Calculated properties

- MoP2 in Cmc21, at 6 GPa: HISS average volume per atom 13.9 A^3/atom
- Ga<sub>2</sub>AlN<sub>3</sub> in P3m1, #156, +2% uniaxial strain along [0001]: DFT-r2SCAN average volume per atom 11.2 A^3/atom
- RbTa(PO4)2 in C2/m: DFT-r2SCAN average volume per atom 15.8 A^3/atom
- Cs3Bi2Br9 in P-3m1, -3% biaxial strain in the (0001) plane: DFT-PBEsol average volume per atom 36.6 A^3/atom; vs experiment: unstrained Cs3Bi2Br9 (P-3m1): volume = 38.79 Å³/atom (diffraction)
- HoAu<sub>3</sub> in Pmmn, #59: HSEsol average volume per atom 18.9 A^3/atom; vs experiment: volume = 19.13 Å³/atom (diffraction)
- Rb<sub>2</sub>ReCl<sub>4</sub>F<sub>2</sub> in C2/m, #12: r²SCAN+rVV10 average volume per atom 23.5 A^3/atom
- FrSb<sub>2</sub>S<sub>4</sub> in P-1, #2: r²SCAN+rVV10 average volume per atom 28.9 A^3/atom
- Tl<sub>2</sub>GeO<sub>3</sub> in Cmc2<sub>1</sub>, #36: r²SCAN+rVV10 average volume per atom 17.8 A^3/atom
- NiPdSi in P-62m, #189: OFR2 average volume per atom 12.5 A^3/atom
- Ti<sub>5</sub>GaAl<sub>2</sub> in I4/mmm, #139: DFT-r2SCAN average volume per atom 16.1 A^3/atom
- Tl<sub>2</sub>Ti<sub>2</sub>O<sub>7</sub> in P2<sub>1</sub>/c, #14: DFT-r2SCAN average volume per atom 12.0 A^3/atom
- NaSrAlH2F4 in P3: r²SCAN+rVV10 average volume per atom 12.2 A^3/atom
- RuRhAl<sub>2</sub> in P4/mmm, #123: DFT-r2SCAN average volume per atom 13.2 A^3/atom
- W2Ru3Ir3 in P-6m2: DFT-PBEsol average volume per atom 14.1 A^3/atom
- Sc<sub>3</sub>Mn<sub>2</sub>PtGe<sub>3</sub> in Amm2, #38, no spin: vdW-DF2 average volume per atom 17.2 A^3/atom
- Lu<sub>3</sub>Zr<sub>2</sub>N<sub>4</sub> in P-3m1, #164: DFT-r2SCAN average volume per atom 14.3 A^3/atom
- CaYSn<sub>2</sub> in Pmc2<sub>1</sub>, #26: DFT-r2SCAN average volume per atom 28.6 A^3/atom
- TiPtAu in P4/nmm, #129: DFT-r2SCAN average volume per atom 16.2 A^3/atom
- Fr2BaSrF6 in Fm-3m: PET-MAD-S 1.6 (machine-learned potential) average volume per atom 24.2 A^3/atom
- SrCa<sub>2</sub>IrO<sub>6</sub> in P2<sub>1</sub>/c, #14: DFT-r2SCAN average volume per atom 13.7 A^3/atom
- RbGe<sub>3</sub>As<sub>3</sub> in Pnma, #62: r²SCAN+rVV10 average volume per atom 26.1 A^3/atom
- GaAl<sub>5</sub>N<sub>3</sub>As<sub>3</sub> in P3m1, #156: DFT-r2SCAN average volume per atom 15.9 A^3/atom
- ScHfZr in Cmcm, #63: DFT-r2SCAN average volume per atom 23.3 A^3/atom
- NaSrCuF<sub>6</sub> in P312, #149: DFT-r2SCAN average volume per atom 14.4 A^3/atom